Simulation summary

r2SCAN gives Sr on Zr's site next to interstitial H in monoclinic ZrO2 (P21/c) an E_bind (> 0 is attractive) for (Sr_Zr–H_i)^- from Sr_Zr^2- + H_i^+ of 0.67 eV and an E_bind (> 0 is attractive) for (Sr_Zr–H_i)^3- from Sr_Zr^2- + H_i^- of -0.02 eV. HSE06 predicts that a Li-site vacancy (V_Li) in TlLiHPO3 (No. 5) (remark: further charges may be stable) has a (0/−) charge transition level above the VBM of 0.91 eV, a (0/−) charge transition level below the CBM of 4.23 eV, a (−/2−) charge transition level above the VBM of 5.01 eV and a (−/2−) charge transition level below the CBM of 0.13 eV. r2SCAN+rVV10 predicts that Mg4SrTe5 (No. 198) has a rigidity modulus of 13 GPa and a modulus of elasticity in tension of 34 GPa. r2SCAN gives Cr4MgCuSe8 (No. 216) an average volume per atom of 21 A^3/atom. r2SCAN gives BiCuSr (No. 109) an average volume per atom of 28 A^3/atom. r2SCAN gives Cr3TlS5 (No. 12) a ⟨q_Bader⟩(Tl) of 0.67 e, a ⟨q_Bader⟩(Cr) of 1.40 e and a ⟨q_Bader⟩(S) of -0.97 e. r2SCAN gives AuCa2O2Br (No. 166) (-3% biaxial strain in the (0001) plane) a static dielectric constant κ of 8. r2SCAN gives NiAl (P213) a reflectance at a wavelength of 450 nm of 55 %, a reflectance at a wavelength of 550 nm of 45 %, a reflectance at a wavelength of 633 nm of 42 % and a reflectance at a wavelength of 650 nm of 43 %. r2SCAN predicts that Ba3SrRhO6 (R-3c) has a rigidity modulus of 44.1 GPa, a modulus of elasticity in tension of 115 GPa, a lateral contraction ratio ν of 0.30, a density of 6.31 g/cm3, a hydrostatic bulk modulus of 96.2 GPa and an A^U of 0.18. MACE-MPA-0 (machine-learned potential) gives Ni5Co2Fe5 (No. 12) a softest optical mode frequency at q = 0 (negative if unstable) of 129.6 cm-1. r2SCAN+rVV10 with HSE06 band edges gives I4/mmm CaO2(001) on P63/mmc WSe2(0001) a valence-band offset (CaO2 minus WSe2) of -1.54 eV and a conduction-band offset (CaO2 minus WSe2) of 2.15 eV. MS-B86bl gives Al2CoSc (No. 123) (remark: doubtful: the cell and its end members may not have kept one structure) an energy relative to the composition-weighted average of ScAl and CoAl in their Pm-3m forms of 244.8 meV per atom. r2SCAN, harmonic predicts that La3PbO6 (No. 148) (element: Pb) has a square root of the one-axis MSD of lead atoms at 298 K calculated with the r²SCAN functional of 0.089 Å. r2SCAN predicts that Y2Pt2Ga3 (C2/m) has an energy width ΔE of the hyperbolic window of 0.00 eV and a mean imaginary dielectric constant ε₂ due to interband transitions at wavelengths of 800 to 2500 nm of 35. r2SCAN+rVV10 predicts that Al2Sr3P4 (No. 58) has an average atomic basin volume of strontium from Bader analysis of 19.6 Å^3, an average atomic basin volume of aluminum from Bader analysis of 7.0 Å^3 and an average atomic basin volume of phosphorus from Bader analysis of 38.0 Å^3. PET-OMAD-S (machine-learned potential) gives A15 Mo3Si (No. 223) (-1.5% biaxial strain in the (001) plane) an average volume per atom of 14 A^3/atom. Measurements on unstrained Mo3Si (Pm-3n) find a volume of 14.61 Å³/atom (diffraction).